r²SCAN+rVV10 gives Ag3TeSe3Cl in R3m, #160 an energy above the convex hull of 32 meV/atom, a cohesion energy of 2.88 eV atom⁻¹, a density ρ of 5.48 g/cm3 and a formation energy per atom including spin-orbit coupling of -0.197 eV atom⁻¹.
GGA-PBEsol gives the (11-20) surface of Hf2InN in R3m (6.4 Å film) an electronic density of states near the Fermi level (within about 0.2 eV) of 0.529 states/eV per atom.
r²SCAN predicts that the neutral H interstitial in ZrAgCsF6 in P312, #149 (27-atom supercell, referenced to the pure elements) has a defect formation enthalpy ΔH_f of 1.58 eV.
r²SCAN gives SnCu2Ba in R-3m, #166 an intrinsic resistivity at 300 K of 28.0 μΩ cm.
r²SCAN+rVV10 gives MnPo in F-43m (temperature: 300) a four-phonon scattering rate of heat-carrying phonons normalized to their total rate at 300 K (Boltzmann equation, r2SCAN functional) of 52.0 % and a phonon mean free path at 50% cumulative lattice thermal conductivity at 300 K (BTE, r2SCAN) of 205.6 nm.
r²SCAN+rVV10 gives AgCsSb2Cl8 in P-1, #2 a Sb–Cl nearest-neighbor distance of 2.37 Å, an Ag–Cl nearest-neighbor distance of 2.43 Å and a Cs–Cl nearest-neighbor distance of 3.55 Å.
r²SCAN predicts that Au2Mg5 in Ibam, #72 has a rigidity modulus of 24.1 GPa, a modulus of elasticity of 64.5 GPa, a Poisson ratio of 0.34, a density ρ of 6.29 g/cm3, a hydrostatic bulk modulus of 65.6 GPa and a universal anisotropic index of 1.1.
r²SCAN gives MnCrCaP2 in I-4m2, #119 a C11 of 151 GPa, a C12 of 20.1 GPa, a C13 of 34.8 GPa, a C33 of 67.0 GPa, a C44 of 21.6 GPa and a C66 of 43.4 GPa.
TM gives lead telluride (PbTe) in P63/mmc, #194 ((11-20)-plane biaxial strain: +1.2%) an average volume per atom of 34.6 Å³ per atom. Experimentally, unstrained PbTe (Fm-3m) has a volume of 29.18 Å³/atom (diffraction).
r²SCAN gives Sn3Y5 in P63/mcm, #193 a spontaneous magnetization of 0.017 T and a spin polarization P at the Fermi energy of 1 %.
r²SCAN+rVV10 predicts that GeTe3 in Pmm2, #25 has a Ge–Te nearest-neighbor distance of 2.83 Å and a NN Te–Te separation of 3.09 Å.
r²SCAN gives zinc (Zn) in C2/m, #12 an optical dielectric constant (real part, 633 nm) of -13 and an optical dielectric constant (imaginary part, 633 nm) of 57.
HSE predicts that Au2TiF6 in P-31m (remark: doubtful: it relaxed to a cell whose proportions differ from the given one's by over 8%) has a lowest Γ-point phonon frequency excluding acoustic modes (imaginary reported as negative) of 12.96 cm⁻¹.
r²SCAN predicts that 4H-germanium has an axial thermal expansivity (1/a)(da/dT) at 300 K of 6.5 ×10⁻⁶ K⁻¹, a coefficient of linear thermal expansion (CLTE) parallel to b at 300 K of 6.5 ×10⁻⁶ K⁻¹ and an α_c(300 K) of 6.6 ×10⁻⁶ K⁻¹. Experimentally, Ge (Fd-3m) has a linear thermal expansion coefficient of 5.7 10⁻⁶/K (300 K). Experimentally, Ge (diamond, Fd-3m) has a linear thermal expansion coefficient of 5.8 10⁻⁶/K.
PBEsol+DMFT at 600 K with a fixed double counting gives MnLa3N5 in I4/mcm, #140 (double counting: fixed, bands: pbesol, kelvin: 600) a share of the density of states projected onto magnetic ions at the poorer gap edge in dynamical mean-field theory (0 if there is no gap or a wide band sets it) of 0.00 %.
r²SCAN predicts that Cu3AsSe4 in Pmm2, #25 has a density ρ of 5.577 g/cm3 and an average nearest-neighbor distance of 2.386 Å. Measurements on Cu3AsSe4 (I-42m) find a density of 5.61 g/cm³.